Crystal; Symmetry; System; Functional; Remark; Result
Sc3ZnAl2; P4/mmm, tetragonal; biaxially strained by +1.5% in the (110) plane; DFT (PBEsol); without LO-TO splitting; highest Γ-point phonon frequency 277 cm^-1
Pm-3m LaSn3(110) on Fd-3m MgAl2O4(110); -; -; r2SCAN+rVV10; this method failed a lab check: work of separation; W_sep 0.958 J m-2
CaRh3SnGe; P-6m2; -; rev-vdW-DF2; -; mean atomic volume 18.5 Å³ per atom
Y2Fe2In; Cmmm, orthorhombic; biaxially strained by -1.6% in the (010) plane; r2SCAN meta-GGA; -; "longest Fe–neighbour distance in the first coordination sphere 2.083 angstrom; perpendicular strain ε⊥ along the (010) normal 1.667 %"
Rb2PuI6; P-1, triclinic; -; r2SCAN+rVV10; -; "E_hull 13 meV atom⁻¹; cohesive energy 2.98 eV atom⁻¹; mass per unit volume 4.96 g/cm3; spin-orbit-corrected formation energy per atom -1.418 eV atom⁻¹"
LaNi2In; P63/mmc, hexagonal; -; DFT (PBEsol); -; mean atomic volume 19.3 Å³ per atom
V15Cr; Cmmm; -; r2SCAN meta-GGA; -; N(EF) 1.47 per eV per atom
L12 AgCu3; -; (111) surface, film 6.4 angstroms in thickness; TM; -; work function φ 4.81 eV
Zr2MnSi2; P4/mbm, tetragonal; -; r2SCAN meta-GGA; -; N(EF) 0.55 per eV per atom
Hf3WN6; Pmn21, orthorhombic; -; r2SCAN meta-GGA; -; theoretical E_gap 0.00 eV
Ni2AuGa; P4/mmm, tetragonal; biaxially strained by +2.4% in the (001) plane; DFT (PBEsol); -; "average DOS within approximately ±0.2 eV of the Fermi level 0.376 states/eV per atom; ⟨vF⟩ 2.697 10⁵ m/s; energy difference ΔE with respect to the unstrained lattice 7.461 meV atom⁻¹; mean in-plane stress σ∥ (positive = tensile) 3.678 GPa"
Rh3PdGe4; Pm, monoclinic; -; r2SCAN meta-GGA; -; "lightness (L*) 77; CIELAB a* (+ red, − green) -2; b* (CIELAB color) 1; CIE 1976 a,b chroma 2"
Cs2AgIn3F12; R-3m, rhombohedral; atoms: as cut; G0W0 from r2SCAN; -; theoretical electronic energy gap Eg in the G0W0 approximation 5.81 eV
Li2BaCaAs2; P-3m1; on the lattice of Li2BaCaP2; MACE-MPA-0 (machine-learned potential); -; minimum optical phonon frequency ω_min at the Γ point (imaginary modes negative) 84.86 cm^-1
C23H25NO4; P-1, triclinic; -; HSE06+D3; -; "cell length a 9.520 angstrom; length of lattice vector b 10.30 angstrom; lattice parameter c 11.02 angstrom; mass per unit volume 1.275 g/cm3; average nearest-neighbor distance 1.146 angstrom; minimum distance from N to its nearest neighbors 1.025 angstrom"
HfCoPdIn; P-43m, cubic; -; BEEF-vdW; doubtful: it includes the strain energy of another functional's geometry; E_f -0.41 eV atom⁻¹
LiNbO3-type zinc metastannate; -; -; r2SCAN meta-GGA; -; "minimum optical phonon frequency ω_min at the Γ point (imaginary modes negative) 109.9 cm^-1; average κL at 300 K 8.271 W m⁻¹ K⁻¹; κph(300 K) perpendicular to the c axis 7.936 W m⁻¹ K⁻¹; κph ∥ c at 300 K 8.942 W m⁻¹ K⁻¹; isotropic average of the lattice thermal conductivity tensor at 300 K in the absence of isotopic disorder 8.382 W m⁻¹ K⁻¹"
MgZnO2; R-3m, rhombohedral; substitutional aluminum on the zinc site; HSE06 hybrid DFT; -; "(+/0) CTL above the VBM 4.45 eV; (+/0) CTL below the CBM 0.02 eV"
YPt2Ag; P4/mmm, tetragonal; -; r2SCAN meta-GGA; -; "absorption cross section per unit volume of a small sphere in water from 400 to 700 nm 12 μm²/μm³; absorption cross section per unit volume of a small sphere in water from 700 to 1350 nm 2.7 μm²/μm³"
CuBeGaSe3; Cm, monoclinic; -; r2SCAN meta-GGA; signs depend on the cell's orientation; "piezoelectric strain tensor component d31 0.0 pC/N; piezoelectric strain tensor component d32 1.0 pC/N; piezoelectric strain tensor component d33 -0.3 pC/N; piezoelectric strain tensor component d35 -0.7 pC/N"
orthorhombic magnesium germanium nitride; Pna21, orthorhombic; germanium self-interstitial, at the defect's most favorable μ limit; r2SCAN with HSE06 band edges; -; formation energy E_f of the defect with charge -2 for a Fermi level at the top of the valence band 15.34 eV
Ca2MgTe3; Cc, monoclinic; -; r2SCAN meta-GGA; without LO-TO splitting; highest Γ-point phonon frequency 242 cm^-1
KGd3O2NI3; Fmmm; -; PBEsol ΔSCF, scaled to measurement; -; estimated lowest 4f→5d absorption energy of Ce³⁺ 2.50 eV
Mn2IrCo2PdGa2; P-4m2, tetragonal; -; DFT (PBEsol); -; magnetization M 1.13 Bohr magnetons per atom